1. AgGaTe$_2$ (P3m1): DFT (PBEsol) formation energy from the elements -0.08 eV per atom [measured: AgGaTe2 (I-42d): formation enthalpy = -140.2 kJ/mol, or -0.3633 eV/atom]
2. MgBe$_4$O$_5$ (Cmc2$_1$): r²SCAN+U formation energy from the elements -2.99 eV per atom
3. PbBiO2Cl (Cmcm): r2SCAN meta-GGA formation energy from the elements -1.43 eV per atom
4. Ba$_4$CuAsS$_3$ (P6$_3$/mmc): r2SCAN meta-GGA formation energy from the elements -1.91 eV per atom
5. TaNi6Tl (P4/mmm): r2SCAN meta-GGA formation energy from the elements -0.09 eV per atom
6. Al5P3AsSb (R3m): r2SCAN meta-GGA formation energy from the elements -0.58 eV per atom
7. Y$_2$Si$_2$CN$_6$ (Immm): vdW-DF-C09 formation energy from the elements -1.04 eV per atom
8. Zr$_2$As$_2$O (C2/m): HSE06 hybrid DFT (remark: doubtful: it includes the strain energy of another functional's geometry) formation energy from the elements -1.71 eV per atom
9. CsCu$_3$S$_2$ (P$\bar{3}$m1): r²SCAN+rVV10 formation energy from the elements -0.59 eV per atom
10. PbOsF6 (P-1): r2SCAN meta-GGA formation energy from the elements -2.13 eV per atom
11. Cs2(NO3)(N3) (P-421m): r²SCAN+rVV10 formation energy from the elements -0.74 eV per atom
12. LaTeCl (P6$_3$mc): PET-OMAD-S+D3(BJ) (machine-learned potential) formation energy from the elements -1.70 eV per atom
13. ordered Ba$_{0.5}$Ca$_{0.5}$S (P6$_3$/mmc): HSE06 hybrid DFT formation energy from the elements -2.26 eV per atom
14. Ca$_2$LaAg$_2$Sn$_2$ (R$\bar{3}$m): r2SCAN meta-GGA formation energy from the elements -0.57 eV per atom
15. Ti6Al2C (Fm-3m): r2SCAN meta-GGA formation energy from the elements -0.47 eV per atom
16. CoAgCu$_4$ (Amm2), 1:1 superlattice: DFT (PBEsol) formation energy from the elements 0.20 eV per atom
17. KGeO (I4/mmm): DFT-LDA (remark: doubtful: it includes the strain energy of another functional's geometry) formation energy from the elements -1.10 eV per atom
18. C$_{12}$H$_6$N$_4$ (C2/c): r²SCAN+rVV10 formation energy from the elements 0.22 eV per atom
19. Se2Br2 (P21/c): r²SCAN+rVV10 formation energy from the elements -0.09 eV per atom
20. CeCuPb (P6$_3$/mmc): r2SCAN meta-GGA formation energy from the elements -0.45 eV per atom
21. ThS$_2$Cl$_2$ (C2/m): r²SCAN+rVV10 formation energy from the elements -1.95 eV per atom
22. La$_2$Ni$_4$AuAs$_3$ (P$\bar{4}$m2): r2SCAN meta-GGA formation energy from the elements -0.80 eV per atom
23. CuSbSe$_2$ (Cm): r²SCAN+rVV10 formation energy from the elements -0.13 eV per atom [measured: CuSbSe2 (Pnma): formation enthalpy = -98.49 kJ/mol (powder, 298 K, EMF)]
24. C15 LaPt2 (Fd-3m): r2SCAN meta-GGA formation energy from the elements -1.16 eV per atom
25. YFePdSi$_2$ (I$\bar{4}$m2): r2SCAN meta-GGA formation energy from the elements -0.75 eV per atom
26. Sc$_4$RuRh$_2$Sn (R$\bar{3}$m): r2SCAN meta-GGA formation energy from the elements -0.81 eV per atom
27. FeNiSb$_6$ (C2/m): r2SCAN meta-GGA formation energy from the elements -0.08 eV per atom
28. Ba$_7$O$_6$ (I4/mmm): optB86b-vdW formation energy from the elements -2.51 eV per atom
29. ZrSi$_{0.5}$Ge$_{1.5}$ (Cmcm), configurationally random alloy: r2SCAN meta-GGA formation energy from the elements -0.63 eV per atom
30. ordered SrMgSi$_{0.5}$Ge$_{0.5}$ (Ima2): PET-OMAD-S (machine-learned potential) formation energy from the elements -0.50 eV per atom
31. LaTaNbRu$_3$ (I4/mmm): r²SCAN+SOC formation energy from the elements -0.33 eV per atom
32. CsRbCaBr$_4$ (I4mm): r²SCAN+rVV10 formation energy from the elements -2.15 eV per atom